First-principles data

When ZrCu2F8 [I222] is calculated with DFT (r2SCAN), the shear modulus of elasticity is 24.9 GPa, the E is 61.4 GPa, the Poisson's ratio σ is 0.23, the crystallographic density Dx is 4.44 g/cm³, the bulk modulus −V(∂P/∂V) is 17.7 GPa and the universal anisotropy factor AU is 6.7.
Measurements on MgSiN2 (Pna21) find a shear modulus of 113 GPa (powder) and a Young's modulus of 281 GPa (ceramic). When orthorhombic MgSiN2 is calculated with DFT (r2SCAN), the shear modulus of elasticity is 114 GPa and the E is 284 GPa.
We ran DFT (r2SCAN) on TaHf2B6 [P6/mmm] and found that its shear modulus of elasticity is 236 GPa, its E is 550 GPa, its Poisson's ratio σ is 0.17, its crystallographic density Dx is 11.6 g/cm³, its bulk modulus −V(∂P/∂V) is 274 GPa and its universal anisotropy factor AU is 0.21.
When SnBaTeO6 [P312] is calculated with DFT (r2SCAN), the shear modulus of elasticity is 41 GPa and the E is 108 GPa.
When Sn2Ni4YCa [P-6m2] is calculated with DFT (r2SCAN), the shear modulus of elasticity is 39.1 GPa, the E is 97.9 GPa, the Poisson's ratio σ is 0.25, the crystallographic density Dx is 6.72 g/cm³, the bulk modulus −V(∂P/∂V) is 53.3 GPa and the universal anisotropy factor AU is 1.2.
When CoCa2BaF8 [P2/m] is calculated with r2SCAN+U, the shear modulus of elasticity is 28.9 GPa, the E is 77.1 GPa, the Poisson's ratio σ is 0.34, the crystallographic density Dx is 4.16 g/cm³, the bulk modulus −V(∂P/∂V) is 76.5 GPa and the universal anisotropy factor AU is 0.63.
We ran DFT (r2SCAN) on AlZn2Rh4Ti [P4/mmm] and found that its shear modulus of elasticity is 99.4 GPa, its E is 258 GPa, its Poisson's ratio σ is 0.30, its crystallographic density Dx is 9.49 g/cm³, its bulk modulus −V(∂P/∂V) is 210 GPa and its universal anisotropy factor AU is 0.09.
When HgAg2SiSe3S [Cm] is calculated with r2SCAN+rVV10, the shear modulus of elasticity is 11 GPa and the E is 31 GPa.
We ran r2SCAN+rVV10 on HgCdTeS [R3m] and found that its shear modulus of elasticity is 13 GPa and its E is 37 GPa.
We ran r2SCAN+rVV10 on Ga2ZnTe4 [I-42m] and found that its shear modulus of elasticity is 23 GPa and its E is 58 GPa.
We ran DFT (r2SCAN) on AlZnNi3Y [P2/m] and found that its shear modulus of elasticity is 65 GPa and its E is 168 GPa.
When InPd2Ba [Pnma] is calculated with DFT (LDA), the shear modulus of elasticity is 20 GPa and the E is 55 GPa.
We ran DFT (r2SCAN) on CrGeON [Pmc21] and found that its shear modulus of elasticity is 44.9 GPa, its E is 99.1 GPa, its Poisson's ratio σ is 0.10, its crystallographic density Dx is 4.73 g/cm³, its bulk modulus −V(∂P/∂V) is 33.2 GPa and its universal anisotropy factor AU is 3.1.
When C2H8Co3O10S2 [P2_1/c] is calculated with r2SCAN+rVV10, the shear modulus of elasticity is 26.3 GPa, the E is 66.2 GPa, the Poisson's ratio σ is 0.26, the crystallographic density Dx is 3.14 g/cm³, the bulk modulus −V(∂P/∂V) is 41.9 GPa and the universal anisotropy factor AU is 0.80.
When Sb6O5F8 [P1] is calculated with r2SCAN+rVV10, the shear modulus of elasticity is 8.0 GPa, the E is 20.9 GPa, the Poisson's ratio σ is 0.31, the crystallographic density Dx is 4.98 g/cm³, the bulk modulus −V(∂P/∂V) is 15.2 GPa and the universal anisotropy factor AU is 4.6.
We ran DFT (r2SCAN) on CuNa2O2 [Immm] and found that its shear modulus of elasticity is 26 GPa and its E is 70 GPa.
As measured, Ca(BH4)2 (phase not stated) has a density of 1.069 g/cm³. When Ca(BH4)2 [P42/m] is calculated with DFT (r2SCAN), the shear modulus of elasticity is 11.3 GPa, the E is 28.6 GPa, the Poisson's ratio σ is 0.26, the crystallographic density Dx is 1.19 g/cm³, the bulk modulus −V(∂P/∂V) is 19.1 GPa and the universal anisotropy factor AU is 1.1.
When Na2Ni(C5O5)2·6H2O [P-1] is calculated with r2SCAN+U+rVV10, the shear modulus of elasticity is 10.2 GPa, the E is 27.2 GPa, the Poisson's ratio σ is 0.33, the crystallographic density Dx is 2.03 g/cm³, the bulk modulus −V(∂P/∂V) is 21.0 GPa and the universal anisotropy factor AU is 4.7.
When Zn9Hf2Ca [R-3m] is calculated with DFT (r2SCAN), the shear modulus of elasticity is 57.4 GPa, the E is 144 GPa, the Poisson's ratio σ is 0.25, the crystallographic density Dx is 8.30 g/cm³, the bulk modulus −V(∂P/∂V) is 96.8 GPa and the universal anisotropy factor AU is 0.02.
When LaAuZn11 [C2/m] is calculated with DFT (r2SCAN), the shear modulus of elasticity is 50.5 GPa, the E is 128 GPa, the Poisson's ratio σ is 0.27, the crystallographic density Dx is 8.37 g/cm³, the bulk modulus −V(∂P/∂V) is 92.6 GPa and the universal anisotropy factor AU is 0.25.
In the lab, GeO2 (amorphous, vitreous) shows a shear modulus of 18.1 GPa (298 K) and a Young's modulus of 43.3 GPa (298 K). We ran DFT (r2SCAN) on GeO2 [Pa-3] and found that its shear modulus of elasticity is 171 GPa and its E is 426 GPa.
When CuPdBa2 [R3m] is calculated with r2SCAN+rVV10, the shear modulus of elasticity is 6.7 GPa, the E is 18.1 GPa, the Poisson's ratio σ is 0.35, the crystallographic density Dx is 5.11 g/cm³, the bulk modulus −V(∂P/∂V) is 18.1 GPa and the universal anisotropy factor AU is 6.4.
When Sn2MgK2S6 [C2/m] is calculated with r2SCAN+rVV10, the shear modulus of elasticity is 24.6 GPa, the E is 61.6 GPa, the Poisson's ratio σ is 0.25, the crystallographic density Dx is 3.26 g/cm³, the bulk modulus −V(∂P/∂V) is 40.1 GPa and the universal anisotropy factor AU is 0.76.
When Ga2AuRhSr [P4/nmm] is calculated with DFT (r2SCAN), the shear modulus of elasticity is 32.8 GPa, the E is 87.3 GPa, the Poisson's ratio σ is 0.33, the crystallographic density Dx is 8.67 g/cm³, the bulk modulus −V(∂P/∂V) is 85.7 GPa and the universal anisotropy factor AU is 0.25.
We ran DFT (r2SCAN) on BiPtCa [F-43m] and found that its shear modulus of elasticity is 28 GPa and its E is 74 GPa.
We ran DFT (r2SCAN) on ZrPdSb [Pnma] and found that its shear modulus of elasticity is 34.2 GPa, its E is 94.9 GPa, its Poisson's ratio σ is 0.39, its crystallographic density Dx is 8.97 g/cm³, its bulk modulus −V(∂P/∂V) is 138 GPa and its universal anisotropy factor AU is 0.92.
When C2H8N4O4Se [P-1] is calculated with r2SCAN+rVV10, the shear modulus of elasticity is 9.4 GPa, the E is 24.6 GPa, the Poisson's ratio σ is 0.31, the crystallographic density Dx is 2.18 g/cm³, the bulk modulus −V(∂P/∂V) is 16.8 GPa and the universal anisotropy factor AU is 3.9.
We ran r2SCAN+rVV10 on LaAgGeTe3 [P21/m] and found that its shear modulus of elasticity is 24.2 GPa, its E is 60.3 GPa, its Poisson's ratio σ is 0.25, its crystallographic density Dx is 6.63 g/cm³, its bulk modulus −V(∂P/∂V) is 37.3 GPa and its universal anisotropy factor AU is 1.2.
We ran DFT (r2SCAN) on SnPrLi [P6_3mc] and found that its shear modulus of elasticity is 40.7 GPa, its E is 96.4 GPa, its Poisson's ratio σ is 0.19, its crystallographic density Dx is 5.72 g/cm³, its bulk modulus −V(∂P/∂V) is 50.8 GPa and its universal anisotropy factor AU is 0.15.
We ran DFT (r2SCAN) on InCsO2 [P6_3/mmc] and found that its shear modulus of elasticity is 43 GPa and its E is 112 GPa.
When GaTi2Sb3 [P-4m2] is calculated with DFT (r2SCAN), the shear modulus of elasticity is 72.7 GPa, the E is 175 GPa, the Poisson's ratio σ is 0.20, the crystallographic density Dx is 7.24 g/cm³, the bulk modulus −V(∂P/∂V) is 98.1 GPa and the universal anisotropy factor AU is 0.15.
We ran DFT (r2SCAN) on Zn2CoY8 [C2/m] and found that its shear modulus of elasticity is 23.3 GPa, its E is 60.5 GPa, its Poisson's ratio σ is 0.30, its crystallographic density Dx is 5.10 g/cm³, its bulk modulus −V(∂P/∂V) is 50.6 GPa and its universal anisotropy factor AU is 1.5.